tetragonal Ag₂BeSiS₄ (space group #82), Be antisite on the Si site, in the growth environment that most promotes this defect | r2SCAN with HSE06 band edges (remark: further charges may be stable) | formation energy with Fermi level in mid gap: 0.46 eV
La2MgIr3Si4 (space group P-4m2) | r²SCAN | field gradient Vzz (La): 6.44 ×10²¹ V/m² | field gradient's asymmetry (La): 0.80 | quadrupole coupling size (La): 32.1 MHz | highest NQR line (La): 6.41 MHz | field gradient Vzz (Mg): 0.48 ×10²¹ V/m² | field gradient's asymmetry (Mg): 0.00
intermetallic GdPd$_{3}$ (space group Pm-3m) | r²SCAN | shear modulus: 56.9 GPa | Young's modulus: 150 GPa | Poisson ratio: 0.32 | density: 11.4 g/cm³ | hydrostatic bulk modulus: 135 GPa | universal anisotropy index: 0.22
Ag2CuTaTe4 (space group P-42m) | HSE06 | calculated widest gap near the Fermi level: 1.822 eV | calculated gap between filled and empty levels: 1.822 eV
SnGeSeTe (space group R3m), (010) surface, 6.3 Å film | HISS (remark: doubtful: it includes the strain energy of another functional's geometry) | surface energy: 0.33 J/m2
gallium aluminum nitride (Ga$_{2}$AlN$_{3}$) (space group Imm2), -1% biaxial strain parallel to (001) | r2SCAN+D4 | calculated band gap: 2.97 eV; vs expt.: Ga2AlN3 (alloy, P63mc): band gap 4.09 eV (film, photoluminescence peak)
Fm-3m CaO(100) on P-3m1 BaMg2Sb2(0001) | r2SCAN+rVV10 with HSE06 band edges | valence offset (film less substrate): -2.77 eV | conduction offset (film less substrate): 1.38 eV
PdCu2Zn3 (space group P4/mmm) | r²SCAN | width of hyperbolic range: 0.00 eV | mean interband ε2 from 800 to 2500 nm: 26